Computed values

tetragonal MoCrPt6 [P4/mmm], +2% isotropic strain within the (100) plane | PBEsol | c lattice constant 7.954 Å | density 18.21 g/cm^3 | avg. NN distance r_NN 2.739 Å | shortest bond length from Pt to its first coordination sphere 2.734 Å | largest Pt–ligand distance in the first coordination shell 2.829 Å | out-of-plane strain normal to (100) -2.273 %
tetragonal Hf4AgIn3 [I4/mmm], +3% isotropic strain within the (100) plane | r2SCAN | c lattice constant 18.07 Å | density 11.39 g/cm^3 | avg. NN distance r_NN 3.063 Å | shortest bond length from Hf to its first coordination sphere 3.057 Å | largest Hf–ligand distance in the first coordination shell 3.205 Å | out-of-plane strain normal to (100) -3.315 %
rhombohedral Cs2RbMg3H9 [R-3m], uniaxial strain ε = -3% along [11-20] | HSE06 | c lattice constant 22.25 Å | density 3.025 g/cm^3 | avg. NN distance r_NN 2.197 Å | shortest bond length from Rb to its first coordination sphere 2.984 Å | largest Rb–ligand distance in the first coordination shell 3.191 Å | average Poisson strain 0.536 %
C4H7I2NS2 [Cc], +1.6% uniaxial strain along [010] | r2SCAN (remark: doubtful: two programs disagree under PBEsol) | c lattice constant 12.88 Å; vs observed: C4H7I2NS2 (Cc): a = 16.121, b = 5.95, c = 13.105 Å (293 K, X-ray diffraction, on the paper's own axes)